Crystal & Space group & System & measured & Theory & Remark & Result \\
\hline
Cu2InAlSe3S & P1 & - & - & HSE06+SOC & - & S (undoped, τ ∝ 1/DOS, 900 K) -853 uV/K \\
NbRhCuIn & F-43m & (110) surface, 11.1 Å film & - & r2SCAN & - & surface formation energy 1.77 J m-2 \\
ZrTa5Ru6 & P2/m & (001) surface, 6.8 Å film & - & r2SCAN+SOC & - & density of states within about 0.2 eV of the Fermi energy 0.563 states/eV per atom \\
NbTiMo2 & Imm2 & - & - & PBEsol & - & cell volume per atom 15.9 Å³ per atom \\
VFeF6 & R-3 & (0001) plane strained biaxially by -1% & - & PBEsol+DMFT & - & calculated E_gap 2.06 eV \\
Zn3V2O8 & Cmce & - & - & r2SCAN+rVV10 & - & net spin moment 0.00 μ_B/atom \\
Tl3MnCr3Se8 & R-3m & - & - & r2SCAN & - & average Bader charge of Tl 0.59 e; average Bader charge of Mn 1.19 e; average Bader charge of Cr 1.27 e; average Bader charge of Se -0.84 e \\
chalcopyrite CdSnP2 & I-42d & - & - & derived from AMSET without the carriers' screening of phonons (r2SCAN's bands fitted to HSE06's, with spin-orbit coupling), and from the phonons' Boltzmann equation (r2SCAN) & - & maximum p-type thermoelectric figure of merit at 600 K (κ_L scaled from 300 K) 0.246 \\
filled skutterudite SrPt4Ge12 & - & - & electron–phonon coupling constant 0.7 (polycrystal, by McMillan's formula, McMillan formula from Tc and calorimetric Debye temperature), superconducting temperature 5.1 K (filled skutterudite) & PBEsol+SOC & - & Eliashberg coupling constant λ 0.83; proportion of the total e-ph coupling strength λ carried by the three lowest-lying branches 22 %; T_c 4.8 K; superconducting critical temperature T_c (anisotropic calculation) 4.9 K; McMillan superconducting critical temperature 5.3 K; T_c^AD 5.5 K \\
CrAgAu6 & P4/mmm & - & - & r2SCAN+SOC & - & orbital moment of Ag for c-axis magnetisation 0.002 Bohr magnetons; Ag orbital magnetic moment (spin quantization axis along a) 0.004 Bohr magnetons \\
melt-quenched amorphous Si0.79Al0.21O0.42N0.98 & - & - & - & r2SCAN+rVV10 & a learned potential made the glass & harmonic specific heat at 500 K 0.967 J/(g K); harmonic specific heat at 600 K 1.03 J/(g K) \\
MnCoPt3 & Cmcm & - & - & r2SCAN & - & magnitude of m_s(Mn) with SOC 3.88 Bohr magnetons; magnitude of m_s(Co) with SOC 2.14 Bohr magnetons \\
TaMo4Se10 & P1 & - & - & r2SCAN+rVV10 & - & cell volume per atom 20.7 Å³ per atom \\
Ti3Mo3Ge2Si & P-62m & under uniaxial strain of +1% in the [0001] direction & - & r2SCAN & - & average transverse strain -0.261 % \\
MgHg4Se5 & I-4m2 & holes & - & HSE06+SOC & - & thermopower S with 1e+18 carriers/cm³ at room temperature 474 uV/K; thermopower S with 1e+19 carriers/cm³ at room temperature 284 uV/K; thermopower S with 1e+20 carriers/cm³ at room temperature 121 uV/K; thermopower S with 1e+21 carriers/cm³ at room temperature 35 uV/K \\
CuSeO4 & P-1 & - & - & r2SCAN & - & spacing between the uppermost valence band and the next one of like spin 0.02 eV \\
LaGa3 & P6_3/mmc & - & - & r2SCAN & - & C11 113 GPa; C12 44.1 GPa; C13 45.2 GPa; C33 131 GPa; C44 57.8 GPa \\
CdS & P6_3mc & - & CdS (α (hexagonal), P63mc): formation enthalpy -162 kJ/mol (298 K) & r2SCAN & - & enthalpy of formation -0.81 eV/atom \\
PtZn4 & Im-3m & - & - & r2SCAN & - & principal EFG component V_zz at the Pt site 0.00 ×10²¹ V/m²; principal EFG component V_zz at the Zn site -16.0 ×10²¹ V/m²; quadrupole asymmetry parameter for zinc 0.00; Zn quadrupolar coupling constant C_Q (absolute value) 47.2 MHz; highest Zn NQR frequency 14.2 MHz \\
Ba5BeB2N6 & P4/mmm & - & - & r2SCAN+rVV10 & - & bulk modulus 71 GPa \\
Pd4Al3Ge & Im-3m & - & - & r2SCAN & - & calculated E_gap 0.00 eV \\
Ba2Sb2AsP3 & P1 & - & - & MACE-MPA-0 (machine-learned potential) & - & enthalpy of formation -0.57 eV/atom \\
Pd6CuZn2 & P4_2/mnm & - & - & r2SCAN & - & optical reflectivity R at 450 nm 56 %; optical reflectivity R at 550 nm 59 %; optical reflectivity R at 633 nm 62 %; optical reflectivity R at 650 nm 62 % \\
LiMgVO4 & Cmcm & - & - & r2SCAN & without LO-TO splitting & highest-frequency Γ mode without LO–TO splitting 919 cm^-1 \\
Ca3Pd5Ga2 & P4/mbm & - & - & r2SCAN & - & enthalpy of formation -0.72 eV/atom \\
Cu2SnTe3(101)/TaO2(100) interface & - & - & - & r2SCAN+rVV10 & - & work of separation 0.42 J m-2; minimum distance across the interface d_min 2.07 Å; contact potential difference -0.07 eV \\
Cs2LiAlH6 & P-3m1 & - & - & r2SCAN & - & avg. Bader vol. (Cs) 37.2 Å3; avg. Bader vol. (Li) 3.5 Å3; avg. Bader vol. (Al) 4.6 Å3; avg. Bader vol. (H) 13.3 Å3 \\
GeSi7C2 & R3m & (0001) plane strained biaxially by -3% & - & PBEsol & - & frequency of the lowest Γ-point optical mode (negative values denote imaginary frequencies) 63.94 cm^-1 \\
Immm Nb3B4(001) on I4/mcm Mo5Si3(101) & - & - & - & r2SCAN+rVV10 & - & work of separation 5.01 J m-2; minimum distance across the interface d_min 2.41 Å; contact potential difference -0.434 eV \\
Sr2Pd3PtZn4 & P-4m2 & - & - & r2SCAN & - & principal EFG component V_zz at the Sr site 0.87 ×10²¹ V/m²; quadrupole asymmetry parameter for strontium 0.12; Sr quadrupolar coupling constant C_Q (absolute value) 6.40 MHz; highest Sr NQR frequency 1.07 MHz \\
Sr2Fe2O5 & Pbam & - & Sr2Fe2O5 (Pnma): ordered moment 4.5 μB (for Fe, 77 K) & r2SCAN+U & - & largest magnetic moment from the spin density integrated over an atomic sphere 3.72 Bohr magnetons; total energy of the lowest non-AM ordering minus that of the lowest AM ordering -142 meV per magnetic atom \\
Rb3Pr3P4S16 & P-1 & Zr atom occupying a Pr lattice site, 2i site at (0.27, 0.98, 0.53), under the growth conditions most favorable for the defect & - & r2SCAN+rVV10 with HSE06 band edges & - & formation energy (E_F = E_g/2) 0.47 eV \\